DFT results

crystal & space group & system & method & V/N [Å^3/atom] & observed \\
\hline
orthorhombic La5 N2 Pt2 & Ima2, orthorhombic & - & r²SCAN+rVV10 & 25.3 & - \\
tetragonal Al2 C1 N1 Y6 & P4/mmm, tetragonal & - & SevenNet-0 (machine-learned potential) & 22.9 & - \\
hexagonal Al1 Mg3 Pt2 Y3 & P$\bar{6}$2m, hexagonal & - & r2SCAN & 22.0 & - \\
Pt2Mo-type VNi$_{2}$ & Immm, orthorhombic & ε$_{biax}$ = +1.2% in the (001) plane & PET-OMAD-S (machine-learned potential) & 11.2 & unstrained VNi2 (Immm): volume = 11.57 Å³/atom (diffraction) \\
monoclinic Pb2 S3 Se1 Sn2 & Cm, monoclinic & - & HSE06 & 26.3 & - \\
orthorhombic O5 Rh1 Ti1 Y1 & Pbam, orthorhombic & - & r²SCAN+rVV10 & 11.5 & - \\
La3Al4 & Cmcm & - & r2SCAN & 26.7 & - \\
orthorhombic SiSe2 & Ibam & - & SCAN & 29.8 & volume = 28.28 Å³/atom (diffraction) \\
tetragonal La1 O4 V1 & I4$_{1}$/a, tetragonal & - & PET-OMat-S+D3(BJ) (machine-learned potential) & 13.5 & La1 O4 V1 (P21/c): volume = 13.90 Å³/atom (293 K, diffraction) \\
MgCdGe2As4 & I-4 & - & r²SCAN+rVV10 & 24.6 & - \\
cubic Nb6 Pd1 Ta1 & Pm$\bar{3}$, cubic & - & r2SCAN & 17.9 & - \\
orthorhombic Cl & Cmce, orthorhombic & - & PBEsol+D3(BJ) & 23.9 & volume = 27.89 Å³/atom (55 K, diffraction) \\
orthorhombic C$_{6}$H$_{9}$FO$_{4}$ & P2$_{1}$2$_{1}$2$_{1}$, orthorhombic & 6 GPa & PET-MAD-S 1.6+D3(BJ) (machine-learned potential) & 7.0 & C6H9FO4 (P212121) at ambient pressure: volume = 8.98 Å³/atom (150 K, diffraction) \\
tetragonal Fe5 Si7 & I4mm, tetragonal & - & PBEsol & 12.4 & - \\
trigonal Ag1 Nb1 S4 Ta1 & P3m1, trigonal & - & r²SCAN+rVV10 & 18.7 & - \\
CsK2NpCl6 & P21/c & - & r²SCAN+U & 35.8 & - \\
rhombohedral Ca3 Ni1 O6 Ti1 & R$\bar{3}$c, rhombohedral & - & r2SCAN & 11.9 & - \\
SrCaMgPAs & Cmc21 & +3.6% biaxial strain in the (100) plane & r2SCAN & 27.4 & - \\
trigonal Hf6 N1 & P$\bar{3}$1m, trigonal & - & r2SCAN & 19.6 & - \\
In2IrO6 & P312 & - & r2SCAN & 12.2 & - \\
rhombohedral B3 La1 O6 & R3, rhombohedral & - & HSEsol & 8.5 & B3 La1 O6 (C2/c): volume = 10.60 Å³/atom (diffraction) \\
tetragonal Ba1 Cr1 N2 & I$\bar{4}$2d, tetragonal & - & r2SCAN & 15.7 & - \\
trigonal Ba1 In2 P2 Sr1 & P$\bar{3}$m1, trigonal & - & r2SCAN & 29.4 & - \\
SrCa2Zn2 & Cmmm & - & rev-vdW-DF2 & 31.4 & - \\
triclinic Au1 I6 Pu1 & P$\bar{1}$, triclinic & - & r²SCAN+rVV10 & 38.5 & - \\
tetragonal Mn1 Rh2 Zr1 & P4/mmm, tetragonal & - & PET-OMat-S (machine-learned potential) & 15.9 & - \\
monoclinic Nb1 Se4 Ti1 & C2/m, monoclinic & - & GFN1-xTB (tight binding) & 21.5 & - \\
TiTa5C6 & C2/m & - & r2SCAN & 11.0 & - \\
Ti2Ag & I4/mmm & - & PBEsol & 16.6 & - \\
tetragonal Nb1 Ni12 Sb3 & P4/mmm, tetragonal & - & r2SCAN & 12.5 & - \\
Sc6ReO12 & R-3 & - & r2SCAN & 11.3 & - \\
trigonal Au2 Cu1 In1 Pd1 & P3m1, trigonal & - & PBEsol & 17.7 & - \\